1. Hf₄MnRu₅ (P4/mmm): r²SCAN energy above the convex hull 20 meV/atom, cohesive energy 6.71 eV per atom, electronic density of states at the Fermi level N(E_F) 0.38 per eV per atom, bare Sommerfeld coefficient 9.0 mJ/(mol K²), theoretical density 12.99 g/cm³, formation energy per atom including spin-orbit coupling -0.704 eV per atom
2. MnPd₃ (P6₃/mmc): r²SCAN energy above the convex hull 23 meV/atom, cohesive energy 4.22 eV per atom, electronic density of states at the Fermi level N(E_F) 0.80 per eV per atom, bare Sommerfeld coefficient 7.56 mJ/(mol K²), theoretical density 10.41 g/cm³
3. La₄Sb₂PSe (P2/m): r²SCAN+rVV10 energy above the convex hull 31 meV/atom, cohesive energy 5.39 eV per atom, electronic density of states at the Fermi level N(E_F) 0.29 per eV per atom, bare Sommerfeld coefficient 5.44 mJ/(mol K²), theoretical density 6.05 g/cm³, formation energy per atom including spin-orbit coupling -1.795 eV per atom
4. Ca₂Pd₅Zn₂In (P4/mbm): r²SCAN energy above the convex hull 3 meV/atom, cohesive energy 3.69 eV per atom, electronic density of states at the Fermi level N(E_F) 0.29 per eV per atom, bare Sommerfeld coefficient 6.9 mJ/(mol K²), theoretical density 8.03 g/cm³
5. Sr₂MnRh₄Sb₃ (P4̄m2): r²SCAN energy above the convex hull 3 meV/atom, cohesive energy 4.37 eV per atom, electronic density of states at the Fermi level N(E_F) 0.53 per eV per atom, bare Sommerfeld coefficient 12.6 mJ/(mol K²), theoretical density 7.88 g/cm³, formation energy per atom including spin-orbit coupling -0.746 eV per atom
6. Al: r²SCAN energy above the convex hull 0.0 meV/atom, cohesive energy 3.59 eV per atom, electronic density of states at the Fermi level N(E_F) 0.37 per eV per atom, bare Sommerfeld coefficient 0.88 mJ/(mol K²), theoretical density 2.82 g/cm³; vs experiment: cohesive energy = 3.42 eV per atom (sublimation energy), Sommerfeld coefficient = 1.35 mJ/(mol K²) (from the low-temperature heat capacity), density = 2.7 g/cm³ (fcc)
7. HfTaSb (I4/mmm): r²SCAN energy above the convex hull 17 meV/atom, cohesive energy 6.03 eV per atom, electronic density of states at the Fermi level N(E_F) 0.40 per eV per atom, bare Sommerfeld coefficient 2.79 mJ/(mol K²), theoretical density 12.84 g/cm³, formation energy per atom including spin-orbit coupling -0.414 eV per atom
8. Ta₂Co₃ (Fdd2): r²SCAN energy above the convex hull 112 meV/atom, cohesive energy 6.07 eV per atom, electronic density of states at the Fermi level N(E_F) 0.91 per eV per atom, bare Sommerfeld coefficient 10.65 mJ/(mol K²), theoretical density 13.62 g/cm³, formation energy per atom including spin-orbit coupling -0.061 eV per atom
9. HfRuGa₅ (P4/mmm): r²SCAN energy above the convex hull 45 meV/atom, cohesive energy 4.23 eV per atom, electronic density of states at the Fermi level N(E_F) 0.36 per eV per atom, bare Sommerfeld coefficient 5.95 mJ/(mol K²), theoretical density 8.93 g/cm³, formation energy per atom including spin-orbit coupling -0.395 eV per atom
10. La₆PdSn₂ (P6̄2m): r²SCAN energy above the convex hull 22 meV/atom, cohesive energy 4.47 eV per atom, electronic density of states at the Fermi level N(E_F) 0.90 per eV per atom, bare Sommerfeld coefficient 18.99 mJ/(mol K²), theoretical density 6.70 g/cm³, formation energy per atom including spin-orbit coupling -0.671 eV per atom
11. Sc₆Ni₂Pt (Immm): r²SCAN energy above the convex hull 20 meV/atom, cohesive energy 4.90 eV per atom, electronic density of states at the Fermi level N(E_F) 0.95 per eV per atom, bare Sommerfeld coefficient 20.16 mJ/(mol K²), theoretical density 5.64 g/cm³, formation energy per atom including spin-orbit coupling -0.553 eV per atom
12. Ni₂Pd₅Al (Pbam): r²SCAN energy above the convex hull 44 meV/atom, cohesive energy 4.48 eV per atom, electronic density of states at the Fermi level N(E_F) 0.56 per eV per atom, bare Sommerfeld coefficient 10.56 mJ/(mol K²), theoretical density 10.19 g/cm³
13. TiRuRhZn (P4mm): r²SCAN energy above the convex hull 35 meV/atom, cohesive energy 5.11 eV per atom, electronic density of states at the Fermi level N(E_F) 0.48 per eV per atom, bare Sommerfeld coefficient 4.56 mJ/(mol K²), theoretical density 9.48 g/cm³
14. Mg₇Au₂ (P3̄m1): r²SCAN energy above the convex hull 75 meV/atom, cohesive energy 2.40 eV per atom, electronic density of states at the Fermi level N(E_F) 0.28 per eV per atom, bare Sommerfeld coefficient 5.94 mJ/(mol K²), theoretical density 5.24 g/cm³, formation energy per atom including spin-orbit coupling -0.322 eV per atom
15. Hg2TiV2S6 (C2/m): r²SCAN+rVV10 energy above the convex hull 89 meV/atom, cohesive energy 4.11 eV per atom, electronic density of states at the Fermi level N(E_F) 0.31 per eV per atom, bare Sommerfeld coefficient 8.1 mJ/(mol K²), theoretical density 5.09 g/cm³, formation energy per atom including spin-orbit coupling -0.941 eV per atom
16. Y₃Rh₃In₂Sn (Amm2): r²SCAN energy above the convex hull 7 meV/atom, cohesive energy 4.95 eV per atom, electronic density of states at the Fermi level N(E_F) 0.61 per eV per atom, bare Sommerfeld coefficient 12.87 mJ/(mol K²), theoretical density 8.08 g/cm³, formation energy per atom including spin-orbit coupling -0.870 eV per atom